Computed values

Compound & Space group & Case & Functional & Remark & Result & experiment \\
\hline
chalcopyrite InCuS$_2$ & I$\bar{4}$2d, No. 122 & (001) biaxial strain, ε = +2% & r2SCAN+D3(BJ) & - & theoretical smallest direct gap 0.349 eV & unstrained InCuS2 (chalcopyrite, I-42d): band gap = 1.53 eV (single crystal, 300 K, spectroscopic ellipsometry) \\
CuAu-ordered GaAlAs2 & P-4m2 & interstitial Al & DFT-HSE06 & further charges may be stable & transition level above valence band (+1/0) 1.83 eV; transition level below conduction band (+1/0) 0.02 eV & - \\
triclinic CoSb$_3$P$_6$O$_{24}$ & P1, No. 1 & - & r2SCAN+U & - & sizes of spin moments (with spin-orbit coupling, Co) 3.13 μB; net spin moment (with spin-orbit coupling) 4.00 μB per formula unit & - \\
hcp Cd & P63/mmc & - & DFT (LDA) & - & density of states within about 0.4 eV of the Fermi level 0.276 states/eV per atom & - \\
orthorhombic Ga$_2$RhTi & Cmcm, No. 63 & - & DFT-r2SCAN & - & wavelength (dip in reflectance) 490 nm; reflectance (dip in reflectance) 45 % & - \\
non-crystalline SiZrO$_x$N$_y$ (Si:Zr = 94:6, O:N = 78:22) & - & - & r2SCAN with HSE06's shift & a learned potential made the glass & theoretical Tauc gap 4.708 eV; refractive index at 633 nm 1.619 & - \\
triclinic TiInPbBr$_6$ & P1, No. 1 & - & DFT-HSE06 & - & theoretical least direct gap 2.22 eV; theoretical band gap with spin-orbit coupling 2.17 eV & - \\
Ta3NbRu2 & Cmmm & - & DFT-r2SCAN & - & plasma frequency 4.17 eV; rms Fermi velocity 5.60 ×10⁵ m/s; resistivity times mean free path 16.9 ×10⁻¹⁶ Ω m²; lowest plasma frequency 3.65 eV; highest plasma frequency 4.49 eV; resistivity times mean free path along best axis 13.8 ×10⁻¹⁶ Ω m² & - \\
triclinic Ag$_2$RuLa$_8$N & P$\bar{1}$, No. 2 & - & DFT-r2SCAN & - & field gradient Vzz (Ru) -19.4 ×10²¹ V/m²; field gradient's asymmetry (Ru) 0.46; quadrupole coupling size (Ru) 216 MHz; highest NQR line (Ru) 62.3 MHz; field gradient Vzz (Ag) -6.09 ×10²¹ V/m²; field gradient's asymmetry (Ag) 0.51 & - \\
NpPu2F8 & C2/m & - & DFT-r2SCAN & - & theoretical whole band gap of the insulating spin 7.65 eV & - \\
Hf2Si on 3C-SiC(110) & - & - & DFT-r2SCAN & - & interface energy 2.20 J/m² & - \\
rhombohedral VHSeS & R3m, No. 160 & - & r2SCAN+rVV10 & - & energy above hull 88 meV/atom; cohesive energy 3.93 eV/atom; density 4.78 g/cm³ & - \\
tetragonal PtPd$_3$S$_4$ & P4$_2$/m, No. 84 & - & DFT-r2SCAN & - & hole mass (in the ab plane) 7.1 m_e; hole mass (along c) 0.34 m_e & - \\
rhombohedral TiBaF$_6$ & R$\bar{3}$m, No. 166 & tantalum dopant on a titanium site & r2SCAN with HSE06 band edges & further charges may be stable; Its formation energy is below zero at every Fermi level, so either the crystal takes up this defect in bulk, or a competing phase that would limit it isn't listed & emission width at 300 K (hole capture at charge 0) 0.73 eV & - \\
monoclinic IrRh$_2$Ni$_4$Co & P2/m, No. 10 & - & r2SCAN+SOC & - & spin magnetisation 0.85 T & - \\
hexagonal GaVTaC & P6$_3$mc, No. 186 & - & DFT-r2SCAN & - & energy of formation -0.56 eV per atom & - \\
orthorhombic Zn$_3$Cu$_4$Ir & Immm, No. 71 & - & DFT-r2SCAN & - & interband ε2 (0.5 eV) 82; interband ε2 (0.75 eV) 48; interband ε2 (1 eV) 38; interband ε2 (1.25 eV) 27; interband ε2 (1.5 eV) 20; interband ε2 (2 eV) 18 & - \\
rhombohedral MnCaF$_6$ & R$\bar{3}$, No. 148 & uniaxially strained by -3% along [0001] & DFT-r2SCAN & - & lowest optical phonon at the zone centre (negative if imaginary) 102.8 cm⁻¹ & - \\
Li2Sr2BrCl5 & P1 & - & AM05 & doubtful & hole mass (harmonic mean over directions) 1.944 m_e & - \\
monoclinic Sn$_2$Al$_4$Y$_3$ & C2/m, No. 12 & - & DFT-r2SCAN & - & states at the Fermi level 0.34 per eV per atom & - \\
Rb3RhH6 & Fm-3m & at 3 GPa & HSE06+BSE & - & refractive index at 589 nm with excitons 2.023 & - \\
diamond-cubic Ge & Fd-3m & P on Ge's site next to interstitial F & DFT-HSE06 & - & binding energy (positive if they attract) (Fermi level at the valence band's top) 0.18 eV; binding energy (positive if they attract) (Fermi level at mid-gap) 0.42 eV; binding energy (positive if they attract) (Fermi level at the conduction band's bottom) 0.42 eV; binding energy (positive if they attract) (between neutral defects) 1.17 eV & - \\
triclinic Li$_3$Fe$_2$P$_2$O$_8$F$_2$ & P$\bar{1}$, No. 2 & - & r2SCAN+U & - & net moment 0.00 μB per atom & - \\
trigonal TaTiC & P3m1, No. 156 & - & DFT-r2SCAN & - & net spin moment (with spin-orbit coupling) 0.45 μB per formula unit & - \\
tetragonal Pd$_4$Te & P$\bar{4}$2$_1$c, No. 114 & (001)-oriented surface, t$_{film}$ = 8.6 Å & rVV10 & - & work function 4.92 eV & - \\
tetragonal Cu$_2$SiSe$_4$ & I$\bar{4}$2m, No. 121 & - & DFT-r2SCAN & - & volume 22.1 Å³ per atom & - \\
monoclinic Zn$_2$La$_3$Ge$_4$ & C2/m, No. 12 & - & DFT-r2SCAN & - & permittivity at 633 nm (ε1) 5.0; permittivity at 633 nm (ε2) 21 & - \\
orthorhombic FeZn$_3$O$_4$ & Pmn2$_1$, No. 31 & - & a learned potential, on slabs that it relaxed and DFT didn't & - & mean surface energy of the equilibrium shape, from slabs that a learned potential relaxed and DFT didn't 1.16 J/m²; share of the equilibrium shape on its main form of face, from slabs that a learned potential relaxed and DFT didn't 27 %; flatness of the equilibrium shape, from slabs that a learned potential relaxed and DFT didn't 1.08; elongation of the equilibrium shape, from slabs that a learned potential relaxed and DFT didn't 1.19; sphericity of the equilibrium shape, from slabs that a learned potential relaxed and DFT didn't 0.91 & - \\
trigonal In$_4$N$_3$As & P3m1, No. 156 & uniaxially strained by -1.2% along [0001] & PET-OMat-S (machine-learned potential) & - & lowest optical phonon at the zone centre (negative if imaginary) 37.54 cm⁻¹ & - \\
orthorhombic AlAg$_2$F$_5$ & Cmcm, No. 63 & - & DFT-r2SCAN & - & volume 12.8 Å³ per atom & - \\
orthorhombic SnGe$_3$S$_4$ & Pmmm, No. 47 & under 0.5 GPa pressure & DFT-r2SCAN & - & lattice constant a 3.872 Å; lattice constant b 5.497 Å; lattice constant c 7.778 Å; density 4.662 g/cm³; mean distance to the nearest neighbour 2.706 Å; shortest distance from Sn to its first shell of neighbours 2.749 Å & - \\
NaTiSi2O6 & P-1 & at 600 K & r2SCAN+U & - & lattice thermal conductivity 3.4 W/(m K); isotopically pure lattice thermal conductivity 3.4 W/(m K); lattice thermal conductivity in 100 nm grains 3.0 W/(m K); lattice thermal diffusivity 1.0 mm²/s; isochoric heat capacity 3.29 MJ/(m³ K); heat capacity weighted anharmonic linewidth percent of frequency 3.7 & - \\